crystal	space group	case	method	remark	result	experiment
FeSbO4	#119	-	r²SCAN+U	-	distance to the next valence band of its spin 0.03 eV	-
SrGa4O7	#15	uniaxially strained by +0.8% along [001]	PBEsol	-	lowest optical phonon at the zone centre (negative if imaginary) 71.96 cm⁻¹	-
CrCoRh4Ga2	#123	-	r2SCAN	-	calculated band gap 0.0 eV	-
CsCl-type RhGa	-	-	HISS	-	density of states within about 0.2 eV of the Fermi level 0.215 states/eV per atom; mean Fermi velocity 7.508 10⁵ m/s	-
NiPd2O3	#25	-	r²SCAN+U	-	density 7.66 g/cm³; energy above competing phases 93 meV/atom; states at Fermi level 0.27 per eV per atom	-
LaRuPdSi2	#119	-	r2SCAN	-	states at the Fermi level 0.51 per eV per atom	-
Fe4Co2SnSi	P-4m2	-	r²SCAN+SOC	-	orbital moments (spins along c, Co) 0.049 μB; orbital moments (spins along a, Co) 0.052 μB	-
Ta2TiSi3C6	#156	+3.6% [0001]/[11-20] shear strain	r2SCAN	-	lowest optical phonon at the zone centre (negative if imaginary) 47.86 cm⁻¹	-
Zr2Ni2InBi	#122	absolute temperature 600 K	r2SCAN	-	lattice thermal conductivity within one 100 nm grain (a) 3.8 W/(m K); lattice thermal conductivity within one 100 nm grain (b) 3.8 W/(m K); lattice thermal conductivity within one 100 nm grain (c) 2.9 W/(m K)	-
UNi4Zn	F-43m	-	r2SCAN	-	lattice constant a 6.791 Å; density 11.41 g/cm³; mean distance to the nearest neighbour 2.522 Å; shortest distance from Ni to its first shell of neighbours 2.375 Å; longest distance from Ni to its first shell of neighbours 2.427 Å	a = 6.813 Å (powder, X-ray diffraction)
Cs2Ge3I8	#12	-	r²SCAN+rVV10	-	nearest neighbours (Ge–I) 2.91 Å; nearest neighbours (Cs–I) 3.75 Å	-
Ca4Nb2O9	#14	La substitutional on Ca (La(Ca)), Wyckoff position 4e at (0.29, 0.5, 0.77)	r²SCAN with HSE06 band edges	further charges may be stable	emission width at 300 K (hole capture at charge 0) 0.64 eV	-